Y2Ni2S5 (R32, No. 155) by r2SCAN+rVV10 (remark: the magnetic order is undecided) → magnetization M 0.06 μB/atom
indium metal (R-3m, No. 166) by r²SCAN → unscreened Drude plasma energy 9.87 eV, unscreened plasma energy (minimum over polarisation directions) 9.67 eV, energy of the lowest plasmon mode 11.10 eV, plasmonic figure of merit −ε′/ε″ at 633 nm 3.5, solar absorptance of an opaque sample 8 %, luminous transmittance of a 10 nm thick film 15 %; vs measured: In (I4/mmm): plasma energy = 10.9 eV (unrestricted Drude plus two-Lorentz fit)
Ti3Cu4 (I4/mmm) by r²SCAN → elastic constant C11 197 GPa, elastic constant C12 136 GPa, elastic constant C13 113 GPa, elastic constant C33 227 GPa, elastic constant C44 85.0 GPa, elastic constant C66 125 GPa
TiV2O4 (Pnma, No. 62) by r2SCAN+U → volume 11.5 Å3/atom
Ba2PuO5 (C2/c, No. 15) by r2SCAN shifted to the HSE06 gap → theoretical offset of the absorption onset above the band gap 0.30 eV, photon energy at which the direct absorption coefficient reaches 10 μm⁻¹ 4.09 eV, direct optical absorption coefficient α at λ = 589 nm 0.00 per μm, theoretical maximum power conversion efficiency of a 0.5 μm thick solar cell from direct absorption 4.6 %
FePtAl (P63/mmc, No. 194) by MACE-MPA-0 (machine-learned potential) → elastic tensor component C44 22.63 GPa, Poisson's ratio (Voigt–Reuss–Hill average) 0.393
EuPdAl4Si2 (P4/mmm, No. 123) by r²SCAN → unscreened Drude plasma energy 3.57 eV, unscreened plasma energy (minimum over polarisation directions) 2.89 eV, energy of the lowest plasmon mode 15.67 eV, solar absorptance of an opaque sample 46 %, luminous transmittance of a 10 nm thick film 20 %, hyperbolic bandwidth 0.00 eV
ScRh2In (Fm-3m, No. 225), (110) slab by r²SCAN → vacuum work function 4.22 eV
CuNb3O8 (P21/c, No. 14), Dy on the Cu site, in the growth that favours it most by r2SCAN with HSE06 band edges (remark: further charges may be stable) → formation energy (E_F = E_g/2) 1.74 eV
monolayer BiTeI stacked on monolayer Cu2WS4 by r2SCAN+rVV10 → interlayer adhesion energy 10.60 meV/Å², interlayer spacing 3.454 Å
Cd5Mg2STe6 (Cm, No. 8) by PET-OMat-S+D3(BJ) (machine-learned potential) → bulk modulus 41 GPa
Ba2ZnGa2 (C2/m, No. 12) by r²SCAN → plasma frequency 2.29 eV, rms electron group velocity at E_F 2.90 ×10⁵ m/s, electrical resistivity times electron MFP 30.0 ×10⁻¹⁶ Ω m², lowest Drude plasma frequency 2.16 eV, largest principal value of ω_p 2.51 eV, resistivity–mean free path product along the best axis 25.9 ×10⁻¹⁶ Ω m²